Computed values

At the r²SCAN+SOC level, hole carriers in niobium ruthenium boride Nb3Ru5B2 (P4/mbm) (remark: The undoped crystal's own electrons and holes change the coefficient by 10 μV/K or more up to 10²¹ per cm³ at 300 K, up to 10²¹ at 600 K and up to 10²¹ at 900 K, and the second set's often at heavier doping and lower temperature too. Those values hang on the overlap, and on giving electrons and holes the same relaxation time. r2SCAN can close a real gap) shows a thermoelectric power at 900 K and a carrier density of 1e+18 cm⁻³ of 5 uV/K, a thermoelectric power at 900 K and a carrier density of 1e+19 cm⁻³ of 5 uV/K, a thermoelectric power at 900 K and a carrier density of 1e+20 cm⁻³ of 5 uV/K and a thermoelectric power at 900 K and a carrier density of 1e+21 cm⁻³ of 6 uV/K.

At the r²SCAN+rVV10 level, Tl3OAt (P63/mmc) shows an electron DOS mass m_de of 0.81 m0, a N_c at 300 K of 1.8e+19 cm^-3, a ΔE to next CB of 0.25 eV, a hole effective mass m_p* of 0.40 m0, a DOS effective mass m*_DOS (holes) of 0.84 m0 and an effective valence band density of states (300 K) of 1.9e+19 cm^-3.

According to r²SCAN+SOC, intermetallic NaMnBi (P4/nmm) has an orbital moment per Mn atom (M ∥ c) of 0.076 μB and an orbital contribution to the Mn magnetic moment with spins oriented along the a axis of 0.061 μB.

At the r²SCAN+rVV10 level, the lithium mercury indium bromide LiHgInBr4 (C2/m) shows a principal component of the electric field gradient at the lithium site of 0.037 ×10²¹ V/m², a Li NQCC (absolute value) of 0.036 MHz, a position of the highest-frequency peak in the lithium NQR spectrum of 0.018 MHz, a principal component of the electric field gradient at the indium site of 2.03 ×10²¹ V/m² and an EFG asymmetry (In) of 0.35.

At the r²SCAN with HSE06 band edges level, Li at an interstitial site (Li_{i}) in anatase TiO2 (in the growth limit that most favours this defect) shows an energy of formation for net charge +1 with the electron chemical potential at the VBM of -3.46 eV and an energy of formation for net charge 0 with the electron chemical potential at the VBM of 0.17 eV.

In the lab, KAlF4 (P4/mbm) shows a volume of 13.06 Å³/atom (diffraction). At the DFT-r2SCAN level, the potassium aluminum fluoride KAlF4 (P4/mmm) shows a mean atomic volume of 13 Å³/atom.

At the PET-OMAD-S (machine-learned potential) level, Sr3PBr3 (Pm-3m) shows a longitudinal acoustic velocity (polycrystalline average) of 3.946 km s⁻¹, a transverse elastic wave velocity in the polycrystal of 2.291 km s⁻¹ and a Debye temperature Θ_D from the average sound velocity of 236.4 K.

At the DFT-HSE06 level, the H–O complex (H_{i}–O_{i}) in 4H-SiC shows a pairing energy (positive = bound) for (H_{i}-O_{i})[+1] from H_{i}[+1] + O_{i}[0] of 1.97 eV and a pairing energy (positive = bound) for (H_{i}-O_{i})[-1] from H_{i}[-1] + O_{i}[0] of 0.68 eV.